DFT results

- W2SeS3 (space group P-6m2): r2SCAN+rVV10 vibrational entropy (50 K) 10.8 J/(mol K), vibrational entropy (100 K) 37.8 J/(mol K), vibrational entropy (200 K) 97.8 J/(mol K), vibrational entropy (298 K) 145.8 J/(mol K), vibrational entropy (600 K) 242.4 J/(mol K), vibrational entropy (1000 K) 316.8 J/(mol K)
- sillenite Bi12GeO20: DFT-r2SCAN vibrational entropy (50 K) 139 J/(mol K), vibrational entropy (100 K) 343 J/(mol K), vibrational entropy (200 K) 683 J/(mol K), vibrational entropy (298 K) 940 J/(mol K), vibrational entropy (600 K) 1459 J/(mol K), vibrational entropy (1000 K) 1864 J/(mol K)
- tetragonal K2ScSi4O10F (space group I4/m): DFT-r2SCAN vibrational entropy (50 K) 25 J/(mol K), vibrational entropy (100 K) 88 J/(mol K), vibrational entropy (200 K) 220 J/(mol K), vibrational entropy (298 K) 328 J/(mol K), vibrational entropy (600 K) 574 J/(mol K), vibrational entropy (1000 K) 785 J/(mol K)
- cubic LiPdIn2 (space group Fm-3m): DFT-r2SCAN vibrational entropy (50 K) 24.4 J/(mol K), vibrational entropy (100 K) 62.4 J/(mol K), vibrational entropy (200 K) 116.8 J/(mol K), vibrational entropy (298 K) 153.2 J/(mol K), vibrational entropy (600 K) 220.8 J/(mol K), vibrational entropy (1000 K) 271.2 J/(mol K)
- Zn2VO4 (space group Imma): r2SCAN+U vibrational entropy (50 K) 7.7 J/(mol K), vibrational entropy (100 K) 31.5 J/(mol K), vibrational entropy (200 K) 87.5 J/(mol K), vibrational entropy (298 K) 136.5 J/(mol K), vibrational entropy (600 K) 242.2 J/(mol K), vibrational entropy (1000 K) 327.6 J/(mol K)
- double perovskite NaGdMgWO6: DFT-r2SCAN vibrational entropy (50 K) 12 J/(mol K), vibrational entropy (100 K) 49 J/(mol K), vibrational entropy (200 K) 130 J/(mol K), vibrational entropy (298 K) 199 J/(mol K), vibrational entropy (600 K) 349 J/(mol K), vibrational entropy (1000 K) 471 J/(mol K)
- BrCl (space group Cmcm): r2SCAN+rVV10 vibrational entropy (50 K) 16.2 J/(mol K), vibrational entropy (100 K) 36.2 J/(mol K), vibrational entropy (200 K) 64.6 J/(mol K), vibrational entropy (298 K) 83.2 J/(mol K), vibrational entropy (600 K) 117.2 J/(mol K), vibrational entropy (1000 K) 142.4 J/(mol K)
- monoclinic AlNb(PO4)2(SO4) (space group Cc): DFT-r2SCAN vibrational entropy (50 K) 20 J/(mol K), vibrational entropy (100 K) 66 J/(mol K), vibrational entropy (200 K) 170 J/(mol K), vibrational entropy (298 K) 262 J/(mol K), vibrational entropy (600 K) 483 J/(mol K), vibrational entropy (1000 K) 677 J/(mol K)
- Li2CdZrF8 (space group I-4): DFT-r2SCAN vibrational entropy (50 K) 18 J/(mol K), vibrational entropy (100 K) 65 J/(mol K), vibrational entropy (200 K) 173 J/(mol K), vibrational entropy (298 K) 263 J/(mol K), vibrational entropy (600 K) 452 J/(mol K), vibrational entropy (1000 K) 600 J/(mol K)
- monoclinic Na3Sc(BO3)2 (space group P21/c): DFT-r2SCAN vibrational entropy (50 K) 14 J/(mol K), vibrational entropy (100 K) 60 J/(mol K), vibrational entropy (200 K) 155 J/(mol K), vibrational entropy (298 K) 230 J/(mol K), vibrational entropy (600 K) 397 J/(mol K), vibrational entropy (1000 K) 536 J/(mol K)
- orthorhombic Li2(N2H4)(BH4)2 (space group P212121): r2SCAN+rVV10 vibrational entropy (50 K) 11 J/(mol K), vibrational entropy (100 K) 43 J/(mol K), vibrational entropy (200 K) 119 J/(mol K), vibrational entropy (298 K) 184 J/(mol K), vibrational entropy (600 K) 344 J/(mol K), vibrational entropy (1000 K) 502 J/(mol K)
- trigonal Ba6N3HCl2 (space group P-3m1): r2SCAN+rVV10 vibrational entropy (50 K) 71 J/(mol K), vibrational entropy (100 K) 184 J/(mol K), vibrational entropy (200 K) 343 J/(mol K), vibrational entropy (298 K) 450 J/(mol K), vibrational entropy (600 K) 649 J/(mol K), vibrational entropy (1000 K) 799 J/(mol K)
- orthorhombic rubidium magnesium iodide (RbMgI3) (space group Pnma): r2SCAN+rVV10 vibrational entropy (50 K) 55.0 J/(mol K), vibrational entropy (100 K) 118.5 J/(mol K), vibrational entropy (200 K) 196.5 J/(mol K), vibrational entropy (298 K) 245.0 J/(mol K), vibrational entropy (600 K) 331.0 J/(mol K), vibrational entropy (1000 K) 394.5 J/(mol K)
- rhombohedral bismuth indate (BiInO3) (space group R-3): DFT-r2SCAN vibrational entropy (50 K) 14.0 J/(mol K), vibrational entropy (100 K) 40.5 J/(mol K), vibrational entropy (200 K) 90.0 J/(mol K), vibrational entropy (298 K) 129.5 J/(mol K), vibrational entropy (600 K) 209.0 J/(mol K), vibrational entropy (1000 K) 270.5 J/(mol K)
- ilmenite-type lithium tantalate (LiTaO3): DFT-r2SCAN vibrational entropy (50 K) 7.0 J/(mol K), vibrational entropy (100 K) 24.0 J/(mol K), vibrational entropy (200 K) 63.0 J/(mol K), vibrational entropy (298 K) 96.5 J/(mol K), vibrational entropy (600 K) 171.0 J/(mol K), vibrational entropy (1000 K) 231.5 J/(mol K) [lab value: LiTaO3 (hexagonal, R3c): standard entropy 90 J/(mol K) (298 K)]
- ThTi2O6 (space group C2/m): DFT-r2SCAN vibrational entropy (50 K) 15.3 J/(mol K), vibrational entropy (100 K) 45.9 J/(mol K), vibrational entropy (200 K) 116.1 J/(mol K), vibrational entropy (298 K) 177.3 J/(mol K), vibrational entropy (600 K) 311.4 J/(mol K), vibrational entropy (1000 K) 420.3 J/(mol K)
- tetragonal Sr3ZnON2 (space group P4/mmm): DFT-r2SCAN vibrational entropy (50 K) 16.1 J/(mol K), vibrational entropy (100 K) 60.2 J/(mol K), vibrational entropy (200 K) 139.3 J/(mol K), vibrational entropy (298 K) 196.7 J/(mol K), vibrational entropy (600 K) 310.1 J/(mol K), vibrational entropy (1000 K) 396.9 J/(mol K)
- Pd2Al (space group Pnma): DFT-r2SCAN vibrational entropy (50 K) 9.0 J/(mol K), vibrational entropy (100 K) 31.8 J/(mol K), vibrational entropy (200 K) 70.5 J/(mol K), vibrational entropy (298 K) 97.2 J/(mol K), vibrational entropy (600 K) 147.6 J/(mol K), vibrational entropy (1000 K) 185.4 J/(mol K)
- rhombohedral Sc3Hf5N8 (space group R-3m): DFT-r2SCAN vibrational entropy (50 K) 16 J/(mol K), vibrational entropy (100 K) 70 J/(mol K), vibrational entropy (200 K) 197 J/(mol K), vibrational entropy (298 K) 307 J/(mol K), vibrational entropy (600 K) 549 J/(mol K), vibrational entropy (1000 K) 744 J/(mol K)
- CdI2-type zirconium ditelluride (ZrTe2): r2SCAN+rVV10 vibrational entropy (50 K) 18.6 J/(mol K), vibrational entropy (100 K) 52.2 J/(mol K), vibrational entropy (200 K) 97.8 J/(mol K), vibrational entropy (298 K) 126.3 J/(mol K), vibrational entropy (600 K) 177.9 J/(mol K), vibrational entropy (1000 K) 216.0 J/(mol K) [lab value: standard entropy 124.2 J/(mol K) (298.15 K, low-temperature calorimetry)]
- Ge4TeSe3 (space group R3m): r2SCAN+rVV10 vibrational entropy (50 K) 52.0 J/(mol K), vibrational entropy (100 K) 139.2 J/(mol K), vibrational entropy (200 K) 260.0 J/(mol K), vibrational entropy (298 K) 336.0 J/(mol K), vibrational entropy (600 K) 473.6 J/(mol K), vibrational entropy (1000 K) 575.2 J/(mol K)
- hexagonal Sr5Mn3O12F (space group P63/m): r2SCAN+U vibrational entropy (50 K) 46 J/(mol K), vibrational entropy (100 K) 155 J/(mol K), vibrational entropy (200 K) 355 J/(mol K), vibrational entropy (298 K) 508 J/(mol K), vibrational entropy (600 K) 827 J/(mol K), vibrational entropy (1000 K) 1082 J/(mol K)
- tetragonal MgGa2SnAs4 (space group I-42m): r2SCAN+rVV10 vibrational entropy (50 K) 33.6 J/(mol K), vibrational entropy (100 K) 93.6 J/(mol K), vibrational entropy (200 K) 196.0 J/(mol K), vibrational entropy (298 K) 268.0 J/(mol K), vibrational entropy (600 K) 401.6 J/(mol K), vibrational entropy (1000 K) 502.4 J/(mol K)
- rhombohedral La2ZnRuO6 (space group R-3): DFT-r2SCAN vibrational entropy (50 K) 21 J/(mol K), vibrational entropy (100 K) 70 J/(mol K), vibrational entropy (200 K) 166 J/(mol K), vibrational entropy (298 K) 242 J/(mol K), vibrational entropy (600 K) 399 J/(mol K), vibrational entropy (1000 K) 522 J/(mol K)
- Ba2Pt3O8 (space group R-3m): DFT-r2SCAN vibrational entropy (50 K) 29 J/(mol K), vibrational entropy (100 K) 83 J/(mol K), vibrational entropy (200 K) 187 J/(mol K), vibrational entropy (298 K) 277 J/(mol K), vibrational entropy (600 K) 472 J/(mol K), vibrational entropy (1000 K) 630 J/(mol K)
- SrCa4S5 (space group C2/m): DFT-r2SCAN vibrational entropy (50 K) 16 J/(mol K), vibrational entropy (100 K) 78 J/(mol K), vibrational entropy (200 K) 203 J/(mol K), vibrational entropy (298 K) 292 J/(mol K), vibrational entropy (600 K) 459 J/(mol K), vibrational entropy (1000 K) 585 J/(mol K)
- orthorhombic NiSiTe (space group Pca21): DFT-r2SCAN vibrational entropy (50 K) 6.0 J/(mol K), vibrational entropy (100 K) 24.3 J/(mol K), vibrational entropy (200 K) 60.3 J/(mol K), vibrational entropy (298 K) 86.4 J/(mol K), vibrational entropy (600 K) 136.2 J/(mol K), vibrational entropy (1000 K) 174.0 J/(mol K)
- monoclinic Al2Ge2O7 (space group C2/c): DFT-r2SCAN vibrational entropy (50 K) 8 J/(mol K), vibrational entropy (100 K) 35 J/(mol K), vibrational entropy (200 K) 103 J/(mol K), vibrational entropy (298 K) 167 J/(mol K), vibrational entropy (600 K) 318 J/(mol K), vibrational entropy (1000 K) 448 J/(mol K)
- GeMoO4 (space group I41md): r2SCAN+U vibrational entropy (50 K) 3.0 J/(mol K), vibrational entropy (100 K) 16.2 J/(mol K), vibrational entropy (200 K) 54.6 J/(mol K), vibrational entropy (298 K) 92.4 J/(mol K), vibrational entropy (600 K) 179.4 J/(mol K), vibrational entropy (1000 K) 251.4 J/(mol K)
- monoclinic magnesium metaphosphate (MgP2O6) (space group C2/c): DFT-r2SCAN vibrational entropy (50 K) 6.3 J/(mol K), vibrational entropy (100 K) 27.9 J/(mol K), vibrational entropy (200 K) 80.1 J/(mol K), vibrational entropy (298 K) 128.7 J/(mol K), vibrational entropy (600 K) 244.8 J/(mol K), vibrational entropy (1000 K) 347.4 J/(mol K)
- monoclinic nickel(II) thiocyanate (Ni(SCN)2) (space group C2/m): r2SCAN+rVV10 vibrational entropy (50 K) 10.5 J/(mol K), vibrational entropy (100 K) 38.5 J/(mol K), vibrational entropy (200 K) 97.3 J/(mol K), vibrational entropy (298 K) 144.9 J/(mol K), vibrational entropy (600 K) 242.9 J/(mol K), vibrational entropy (1000 K) 322.7 J/(mol K)
- 10H-zinc sulphide (ZnS): DFT-r2SCAN vibrational entropy (50 K) 5.8 J/(mol K), vibrational entropy (100 K) 18.2 J/(mol K), vibrational entropy (200 K) 41.2 J/(mol K), vibrational entropy (298 K) 58.4 J/(mol K), vibrational entropy (600 K) 91.4 J/(mol K), vibrational entropy (1000 K) 116.4 J/(mol K) [lab value: ZnS (phase not stated): standard entropy 57.7 J/(mol K) (298 K)]